Simulation summary

silver vanadium sulfide Ag3VS4 (Pmn21, orthorhombic) by HSE → calculated direct band gap 1.69 eV, calculated Eg^SOC 1.39 eV
strontium scandium oxide Sr3Sc2O6 (I4/mmm, tetragonal) by GW (G0W0@r2SCAN) → calculated direct band gap 4.67 eV, QP weight at the VBM 0.76, quasi-particle pole strength at the conduction band bottom 0.83, calculated Eg^SOC 4.67 eV, calculated SOC-corrected minimum direct gap 4.67 eV
rubidium sodium lead chloride RbNaPbCl6 (P312, trigonal) by HSE → calculated direct band gap 3.07 eV, calculated Eg^SOC 3.01 eV, calculated SOC-corrected minimum direct gap 3.06 eV
Pb2YTaO6 (C2/m) by HSE → calculated direct band gap 3.24 eV, calculated Eg^SOC 2.76 eV, calculated SOC-corrected minimum direct gap 2.94 eV
Sr2NiWO6 (C2/m) by HSE → calculated direct band gap 4.44 eV, calculated Eg^SOC 4.38 eV [measured: Sr2NiWO6 (I4/m): optical gap = 3.17 eV (from a Tauc plot for direct transitions, at room temperature, by diffuse reflectance, on a powder), band gap = 3.3 eV (powder, UV-vis diffuse reflectance)]
C3H6KO7P (P212121, orthorhombic) by r2SCAN+rVV10 → calculated direct band gap 5.32 eV
strontium calcium molybdenum nitride Sr2CaMoN4 (Pmn21, orthorhombic) by r²SCAN → calculated direct band gap 2.46 eV
PbBeSi2O6 (C2/c) by r²SCAN → calculated direct band gap 4.01 eV, calculated Eg^SOC 3.71 eV
calcium uranium tantalum oxide CaUTaO6 (P-31c, trigonal) by HSE → calculated direct band gap 3.61 eV
pyrochlore Y2Ti2O7 (Fd-3m), on the r2SCAN structure by PBE0 → calculated direct band gap 5.25 eV
C-type gallium metaphosphate by HSE → calculated direct band gap 7.29 eV, calculated Eg^SOC 7.29 eV
Mg2V2O7 (magnesium pyrovanadate) (C2/m, monoclinic) by HSE → calculated direct band gap 4.18 eV, calculated Eg^SOC 3.99 eV
Si2Se (Cmcm) by B3LYP → calculated direct band gap 1.31 eV, calculated Eg^SOC 1.30 eV, mass density 2.11 g cm⁻³, E_compound − E_competing phases 66 meV atom⁻¹
Pb2OF2 (P42/nmc, tetragonal) by r²SCAN → calculated direct band gap 3.50 eV, calculated Eg^SOC 3.15 eV
AlAg2AsS4 (P1, triclinic) by HSE → calculated direct band gap 2.75 eV, calculated Eg^SOC 2.32 eV
barium nickel plutonium oxide BaNiPuO6 (C2/c, monoclinic) by r2SCAN+U → calculated direct band gap 1.13 eV, calculated Eg^SOC 1.05 eV